## monoclinic PtCu2Y2Ba3O10 (C2/m, No. 12)
r2SCAN results
specific heat at 300 K: 0.353 J/(g K)

## rhombohedral NpCsCl6 (R-3m, No. 166)
r2SCAN+rVV10 results
electron effective mass: 30.00 m_e

## monoclinic Au2PdBa4 (C2/m, No. 12)
r2SCAN results
wavelength (dip in reflectance): 440 nm
reflectance (dip in reflectance): 23 %

## lanthanum oxyorthosilicate (010) on top of phosphorus(010)
r2SCAN+rVV10 with HSE06 band edges results
valence offset (film less substrate): -2.78 eV
conduction offset (film less substrate): 3.07 eV

## triclinic Sn2Au3Ag2 (P-1, No. 2)
r2SCAN results
interband ε2 (3 eV): 11
interband ε2 (5 eV): 4.7

## Cd2HgZn3S6 (P3m1)
PBEsol results
hole mass (harmonic mean over directions): 0.378 m_e
shear modulus (Hill average): 23.14 GPa
Young's modulus (Hill average): 62.28 GPa
elastic constant C11: 95.81 GPa
elastic constant C12: 52.17 GPa

## bixbyite-type thulium(III) sulfide
r2SCAN results
strongest infrared line: 204 cm-1
strongest infrared line's intensity: 694 km/mol
total infrared intensity: 2178 km/mol
highest polar longitudinal frequency: 340 cm-1

## trigonal Nb10Ge6N (P-31m, No. 162)
r2SCAN results
resistivity times mean free path along worst axis: 19.0 ×10⁻¹⁶ Ω m²

## orthorhombic C3H7CoNO7 (P2_12_12_1, No. 19)
r2SCAN+U+rVV10 results
hole mass (along a): 14 m_e
hole mass (along b): 21 m_e

## tetragonal CuPd3La2P4 (P-4m2, No. 115)
r2SCAN results
electrons per atom (filled shells, Cu 3d): 9.7
band centre from the Fermi level (filled shells, Cu 3d): -3.28 eV
electrons per atom (filled shells, P 3p): 3.7
band centre from the Fermi level (filled shells, P 3p): -4.03 eV

## monoclinic Sr2GeSe4 (P2_1, No. 4)
r2SCAN and r2SCAN+rVV10 results
static dielectric constant: 11

## orthorhombic CrYGeO5 (Pbam, No. 55)
r2SCAN+U results
elastic constant (C11): 251 GPa
elastic constant (C12): 118 GPa
elastic constant (C13): 134 GPa
elastic constant (C22): 384 GPa
elastic constant (C23): 111 GPa
elastic constant (C33): 330 GPa

## NiInF6 (P-1)
r2SCAN+U results
volume: 12 Å³/atom

## Mg3Ga2Si2 (Immm)
r2SCAN results
volume: 19 Å³/atom

## tetragonal AgMoHf (P4/nmm, No. 129)
r2SCAN results
shear modulus: 70.1 GPa
Young's modulus: 184 GPa
Poisson ratio: 0.31
density: 11.9 g/cm³
hydrostatic bulk modulus: 162 GPa
universal anisotropy index: 0.13

## monoclinic Al6La4O15 (C2/c, No. 15)
an estimate of Ce³⁺'s light (PBEsol ΔSCF and a learned potential's force constants) results
estimated Stokes shift of Ce³⁺: 0.31 eV
estimated width of each of Ce³⁺'s two emission bands at 300 K: 227 meV

## triclinic C12H12N2O5SZn (P-1, No. 2)
r2SCAN+rVV10 results
energy above hull: 204 meV/atom
cohesive energy: 4.91 eV/atom
density: 1.89 g/cm³

## hexagonal yttrium oxysulfide (P-3m1, No. 164), hydrogen interstitial
r2SCAN with HSE06 band edges results
remark: further charges may be stable
transition level above valence band (+1/-1): 2.21 eV
transition level below conduction band (+1/-1): 1.93 eV

## orthorhombic InSbO4 (indium antimonate) (Cmmm, No. 65)
HSE06 results
theoretical band gap: 2.4 eV

## monoclinic K2MoO3(C2O4)·H2O (P2_1/c, No. 14)
r2SCAN+U+rVV10 results
mean Bader charge (K): 0.89 e
mean Bader charge (Mo): 2.84 e
mean Bader charge (H): 0.61 e
mean Bader charge (C): 1.74 e
mean Bader charge (O): -1.16 e

## Ca4CuAgN2 (Amm2)
r2SCAN results
field gradient Vzz (Cu): -2.78 ×10²¹ V/m²
field gradient's asymmetry (Cu): 0.96
quadrupole coupling size (Cu): 14.8 MHz
highest NQR line (Cu): 8.45 MHz
field gradient Vzz (Ag): 6.61 ×10²¹ V/m²
field gradient's asymmetry (Ag): 0.67

## cubic BeZn3Te4 (P-43m, No. 215), tellurium vacancy, defect formation energy minimized over growth conditions
r2SCAN+rVV10 with HSE06 band edges results
remark: further charges may be stable
formation energy with Fermi level at valence band top (charge +2): 1.04 eV
formation energy with Fermi level at valence band top (charge +1): 2.29 eV
formation energy with Fermi level at valence band top (charge 0): 2.64 eV
formation energy with Fermi level at valence band top (charge -1): 4.38 eV
formation energy with Fermi level at valence band top (charge -2): 5.80 eV

## SrCuN (Pnma)
r2SCAN results
elastic constant (C44): 48.6 GPa
elastic constant (C55): 39.9 GPa
elastic constant (C66): 38.5 GPa

## monoclinic Bi3Ni3VMg2 (Cc, No. 9)
r2SCAN results
volume: 19 Å³/atom